Calculated properties

Task: estimate the PBEsol+DMFT result for ScZrRuCo (space group P4mm, no. 99).
Answer: electronic heat capacity coefficient γ 4.480 mJ/(mol K²)

Task: estimate the r²SCAN result for La2IrAgAl (space group P21/m).
Answer: energy above hull 64 meV/atom, cohesive energy 4.87 eV/atom, states at Fermi level 0.74 per eV per atom, unenhanced Sommerfeld coefficient 8.70 mJ/(mol K²), density 8.09 g/cm³ and formation energy with spin-orbit coupling -0.579 eV/atom

Task: estimate the r²SCAN result for half-Heusler MgCuSb.
Answer: isochoric heat capacity (50 K) 21.9 J/(mol K), isochoric heat capacity (100 K) 49.2 J/(mol K), isochoric heat capacity (200 K) 66.6 J/(mol K), isochoric heat capacity (298 K) 70.8 J/(mol K), isochoric heat capacity (600 K) 73.8 J/(mol K) and isochoric heat capacity (1000 K) 74.4 J/(mol K)

Task: estimate the PBEsol+DMFT result for YRu4Sn6 (space group I-42m, no. 121).
Answer: electronic heat capacity coefficient γ 18.64 mJ/(mol K²)

Q: What does r²SCAN give for Pd12P5 (space group I4/m, no. 87)?
A: The energy above hull is 65 meV/atom, the cohesive energy is 4.33 eV/atom, the states at Fermi level is 0.45 per eV per atom, the unenhanced Sommerfeld coefficient is 18.0 mJ/(mol K²) and the density is 9.56 g/cm³.

Task: estimate the r2SCAN+U result for Yb2V2O7 (space group Fd-3m).
Answer: states at Fermi level 0.55 per eV per atom, unenhanced Sommerfeld coefficient 14.2 mJ/(mol K²), density 7.62 g/cm³ and formation energy with spin-orbit coupling -3.001 eV/atom

Q: What does r2SCAN+rVV10 give for FeCH3PO3·H2O (space group P2_1, no. 4)?
A: The vibrational entropy (50 K) is 14 J/(mol K), the vibrational entropy (100 K) is 46 J/(mol K), the vibrational entropy (200 K) is 112 J/(mol K), the vibrational entropy (298 K) is 167 J/(mol K), the vibrational entropy (600 K) is 295 J/(mol K) and the vibrational entropy (1000 K) is 413 J/(mol K).

Task: estimate the r²SCAN result for EuY2S3 (space group P-3m1, no. 164).
Answer: energy above hull 1 meV/atom, cohesive energy 5.55 eV/atom, states at Fermi level 0.35 per eV per atom, unenhanced Sommerfeld coefficient 4.98 mJ/(mol K²) and density 5.30 g/cm³

Measurements on MnGa4 (Im-3m) find a band gap of 0 eV (a metal, no gap) and a Sommerfeld coefficient of 9.15 mJ/(mol K²) (at low temperatures, by relaxation calorimetry, on several crystals glued together).
Q: What does PBEsol+DMFT at 600 K with a fixed double counting, paramagnetic give for MnGa4 (space group Im-3m)?
A: The paramagnet's gap by DMFT is 0.0 eV, the mass enhancement by DMFT is 1.76, the electronic heat capacity coefficient γ by DMFT, per formula unit is 19.6 mJ/(mol K²), the instantaneous local moment by DMFT is 2.019 μB and the lasting local moment by DMFT is 0.70 μB.

Q: What does PBEsol+DMFT give for a Pd2B(001) slab (space group Pnnm, no. 58) (4.7 Å thick film)?
A: The electronic heat capacity coefficient γ is 3.084 mJ/(mol K²).

Q: What does PBEsol+DMFT give for Ni5Al2In (space group Cmmm, no. 65)?
A: The electronic heat capacity coefficient γ is 13.640 mJ/(mol K²).

When CuP2 (P21/c) is measured, the standard entropy is 81.6 J/(mol K) (298 K).
Q: What does r²SCAN give for CuP2 (space group P2_1/c, no. 14)?
A: The vibrational entropy (50 K) is 6.0 J/(mol K), the vibrational entropy (100 K) is 21.6 J/(mol K), the vibrational entropy (200 K) is 52.2 J/(mol K), the vibrational entropy (298 K) is 75.9 J/(mol K), the vibrational entropy (600 K) is 124.2 J/(mol K) and the vibrational entropy (1000 K) is 161.4 J/(mol K).

Q: What does r2SCAN, harmonic, at constant volume give for V3P5 (space group Cm)?
A: The harmonic heat capacity at 298 K by r2SCAN is 165.6 J/(mol K).

Task: estimate the r²SCAN result for Cu12Zn5Ga2 (space group C2/m, no. 12).
Answer: energy above hull 51 meV/atom, cohesive energy 3.20 eV/atom, states at Fermi level 0.25 per eV per atom, unenhanced Sommerfeld coefficient 11.2 mJ/(mol K²) and density 8.55 g/cm³

Q: What does r²SCAN give for Cd3SiO5 (space group P4/nmm, no. 129)?
A: The vibrational entropy (50 K) is 22.5 J/(mol K), the vibrational entropy (100 K) is 67.5 J/(mol K), the vibrational entropy (200 K) is 148.5 J/(mol K), the vibrational entropy (298 K) is 212.4 J/(mol K), the vibrational entropy (600 K) is 345.6 J/(mol K) and the vibrational entropy (1000 K) is 454.5 J/(mol K).

Q: What does r²SCAN give for La2Ir4Ge3As (space group P-4m2, no. 115)?
A: The energy above hull is 0.0 meV/atom, the cohesive energy is 5.98 eV/atom, the states at Fermi level is 0.36 per eV per atom, the unenhanced Sommerfeld coefficient is 8.4 mJ/(mol K²), the density is 11.88 g/cm³ and the formation energy with spin-orbit coupling is -0.876 eV/atom.